Simulation summary

* Zr7Co3 (space group P63mc): r2SCAN meta-GGA distance between the nearest zirconium and cobalt atoms 2.53 Å
* K4B10O15(OH)4 (space group C2/c), interstitial O: r²SCAN with HSE06 band edges acceptor ionization energy (1-/0) 2.42 eV, (1-/0) CTL below the CBM 4.59 eV, (2-/1-) CTL above the VBM 3.45 eV, (2-/1-) CTL below the CBM 3.56 eV
* HfRh4Ga3 (space group P4/mmm): r2SCAN meta-GGA Im ε_inter at ħω = 3 eV 18, Im ε_inter at ħω = 5 eV 11
* Sr2MnV2O8(OH) (space group P21): r²SCAN+U atomic volume 13 Å³ per atom
* In2MoO4(TeO3)2 (space group P21/c), interstitial H: r²SCAN+rVV10 with HSE06 band edges spectral width of the emission at T = 300 K (h⁺ capture, initial q = 0) 0.67 eV
* ScSiTe3 (space group P-31m), N-on-Te substitution (NTe), growth conditions giving the lowest defect formation energy: r²SCAN+rVV10 with HSE06 band edges formation energy (charge 0, Fermi level at VBM) 3.00 eV, formation energy (charge -1, Fermi level at VBM) 3.05 eV
* Sr0.5Ca0.5ZrO3/SrZrO3 on PrScO3(001): a dielectric-dependent hybrid + SOC (remark: this method failed a lab check: barrier for electrons) conduction-band offset (second layer minus the first layer) -0.102 eV
* MgNi4Zn8 (space group I4/mmm): r2SCAN meta-GGA width of the hyperbolic frequency range 0.00 eV, average imaginary part of the interband relative permittivity (800–2500 nm) 14
* ZnAl2Te4 (space group P-42m): r²SCAN+rVV10 distance to the convex hull 6 meV atom⁻¹, cohesion energy 3.29 eV atom⁻¹, mass density 4.94 g cm⁻³, E_form (SOC) -0.535 eV atom⁻¹ [observed: ZnAl2Te4 (phase not stated): density = 4.95 g/cm³ (structure assignment uncertain)]
* Pd (space group Fm-3m), +0.75% biaxial strain in the (111) plane: r2SCAN meta-GGA atomic volume 15 Å³ per atom [observed: unstrained Pd (Fm-3m): volume = 14.71 Å³/atom (diffraction)]
* Lu2TaNbO8 (space group P-1): MS-PBEl (remark: doubtful: it includes the strain energy of another functional's geometry) formation enthalpy -3.1 eV atom⁻¹
* Ca2Ni4Ge3Sb (space group P-4m2): r2SCAN meta-GGA reflectivity at 450 nm 35 %, reflectivity at 550 nm 50 %, reflectivity at 633 nm 56 %, reflectivity at 650 nm 57 %
* MgTe (space group P63/m): r²SCAN+rVV10 distance to the convex hull 101 meV atom⁻¹, cohesion energy 3.09 eV atom⁻¹, mass density 3.15 g cm⁻³, E_form (SOC) -0.919 eV atom⁻¹ [observed: MgTe (phase not stated): cohesive energy = 2.86 eV per atom (heats of formation), formation enthalpy = -50 kcal/mol (298 K); MgTe (wurtzite, P63mc): density = 3.86 g/cm³ (calculated density)]
* Pr2Pt2In (space group P4/mbm): r2SCAN meta-GGA Im ε_inter at ħω = 0.5 eV 84, Im ε_inter at ħω = 0.75 eV 60, Im ε_inter at ħω = 1 eV 32, Im ε_inter at ħω = 1.25 eV 22, Im ε_inter at ħω = 1.5 eV 14, Im ε_inter at ħω = 2 eV 16
* RbLiPbCl6 (space group P312): r²SCAN+rVV10 hole effective mass in the ab plane 6.4 m₀, c-axis hole effective mass 43 m₀
* BaAgIn2Ga (space group I4mm): r2SCAN meta-GGA n(Ba 5p) per atom summed over filled states 6.0, Ba 5p-band center vs. E_F (occupied states) -13.70 eV, n(Ag 4d) per atom summed over filled states 9.8, Ag 4d-band center vs. E_F (occupied states) -5.10 eV, n(In 5s) per atom summed over filled states 1.2, In 5s-band center vs. E_F (occupied states) -5.33 eV
* V3TeI4Cl3 (space group Cm): r²SCAN+U+rVV10 distance between the nearest vanadium and chlorine atoms 2.39 Å, distance between the nearest vanadium and tellurium atoms 2.68 Å, distance between the nearest vanadium and iodine atoms 2.73 Å
* Tc3H (space group R-3c): r²SCAN, with independent particles extinction coefficient κ of the film at a wavelength of 248 nm 3.90, film n at 248 nm 1.48
* In6P4AsSb (space group P3m1), neutral vacant In site (VIn) (site 1 of 6), 36 atoms per supercell: PBEsol+SOC (remark: doubtful: the moment doesn't fit the electron count, so bands are partly filled on this k-mesh) net magnetic moment of the simulation cell (spin only) 1.699 μB, highest spin magnetic moment among all atomic sites 0.177 μB, maximum on-site orbital magnetic moment (absolute value) 0.006 μB
* NaMnP (space group P4/nmm): HSE06 hybrid DFT calculated minimum direct energy gap 2.13 eV
* cinnabar (HgS) (space group P3221), O-on-S substitution (OS): r²SCAN+rVV10 with HSE06 band edges (0/2+) CTL above the VBM 0.35 eV, (0/2+) CTL below the CBM 1.86 eV, (2-/0) CTL above the VBM 2.15 eV, (2-/0) CTL below the CBM 0.06 eV
* FeTi3Te6 (space group R-3): r2SCAN meta-GGA Fe-site V_zz -4.04 ×10²¹ V/m², EFG asymmetry parameter η at the Fe site 0.00, Te-site V_zz 9.05 ×10²¹ V/m², EFG asymmetry parameter η at the Te site 0.22
* glassy Zn32.7Hf6.6Sn4.9O55.8: r²SCAN+rVV10 (remark: a learned potential made the glass) minimum thermal conductivity at 300 K (Cahill-Pohl model) 0.94 W/(m K), Cahill-Pohl minimum thermal conductivity at high temperature 1.1 W/(m K), longitudinal speed of sound 5.04 km/s, S-wave velocity 2.49 km/s
* Mg14CoVO16 (space group P4/mmm), at 600 K: r²SCAN+U intragrain lattice thermal conductivity along a for a grain size of 100 nm 8.3 W/(m K), intragranular κ_lat along the b axis (grain size 100 nm) 8.3 W/(m K), κ_L ∥ c (within one 100 nm grain) 9.3 W/(m K)